Computed values

crystal, space group, case, observed, method, remark, result
InNbF5, "Imma, no. 74", -, -, r2SCAN+rVV10, -, formation energy relative to the convex hull 88 meV atom⁻¹; E_coh per atom 4.81 eV/atom; crystallographic density D_x 4.01 g cm⁻³
NaCl-type lithium hydride, -, "Pm at the Li position, at the chemical potential limit most favorable to the defect", -, r2SCAN with HSE06 band edges, -, formation energy for E_F in the middle of the band gap 1.42 eV
Na25ZrNb7O32, "P1, no. 1", element: Na, -, r2SCAN, -, binding energy E_b of the least strongly bound sodium atom 1.68 eV; deintercalation potential of the least strongly bound Na atom 1.68 V; effective volume of the most weakly bound Na atom 10.1 Å³; change in net cell magnetisation due to a single neutral Na vacancy 1 μ_B; potential at which sodium deinsertion begins 1.68 V
Tl2TeBr6, "P4/mnc, no. 128", -, a = 7.468 Å (X-ray powder diffraction), BLYP, it relaxed far from the starting structure, lattice parameter a 8.037 Å; cell length c 11.544 Å
Sc4MgIn3(221), "Pmma, no. 51", -, -, r2SCAN, -, work function φ 3.9 eV
Ni4Au, "R-3m, no. 166", -, -, EAM (force field), without LO-TO splitting, ω_max(Γ) 288 cm⁻¹
CrFeAs, "P-62m, no. 189", -, "ordered moment 1.11 μB (single crystal, for Cr, 2.5 K, single-crystal neutron diffraction), ordered moment 0.1 μB (hexagonal Fe2P type, powder, for Fe, 4.2 K, Moessbauer spectroscopy)", r2SCAN, -, local magnetic moment on Cr 3.45 μ_B; local magnetic moment on Fe -2.59 μ_B
Sc6WO12, R-3, -1% uniaxial strain along [1-100], -, r2SCAN, -, calculated bandgap energy 3.6 eV